Calculated properties

[DFT (r2SCAN)] GaZn₂PtLa (Imm2): unscreened Drude plasma energy = 5.14 eV, minimum unscreened plasma energy over polarizations = 3.97 eV, first (lowest) plasmon energy = 12.83 eV, plasmonic figure of merit −ε′/ε″ at 633 nm = 0.65, solar absorptance αs (opaque) = 34 %, visible transmittance T_vis at a film thickness of 10 nm = 33 %
[DFT (r2SCAN)] GaCeSe₂ (P2₁/m): ΔE to next VB (same spin) = 0.00 eV
[DFT (r2SCAN)] GaNi₅P₂ (Immm): Ni 3d PDOS at EF (states/eV/Ni atom) = 0.58, Ga 4s PDOS at EF (states/eV/Ga atom) = 0.088, Ga 4p PDOS at EF (states/eV/Ga atom) = 0.27, P 3p PDOS at EF (states/eV/P atom) = 0.39
[DFT (r2SCAN)] BaAu2Ga6 (P4/mmm): distance between the nearest gold and gallium atoms = 2.64 Å, minimum Ga–Ga interatomic distance = 2.81 Å, distance between the nearest barium and gallium atoms = 3.53 Å
[DFT (PBEsol)] Al₃GaP₂As₂ (Amm2), pressure: 2 GPa: volume per atom = 21.1 Å³ per atom
[HSE06+D3] PbGa₂Br₆ (R3), (0001) in-plane biaxial strain of -4.5%, no out-of-plane cell relaxation (remark: without LO-TO splitting): highest Γ-point phonon frequency = 314 1/cm
[vdW-DF-C09] H2MnO2 (C2/m), -1% biaxial strain in the (001) plane: volume per atom = 8.1 Å³ per atom [experimental value: unstrained H2MnO2 (P-3m1): volume = 8.20 Å³/atom (300 K, diffraction)]
[hybrid DFT (HSE06)] germanium carbide (GeC) (P6₃/mmc), uniaxially strained by -3.6% along [0001], zero transverse strain: theoretical E_gap = 0.76 eV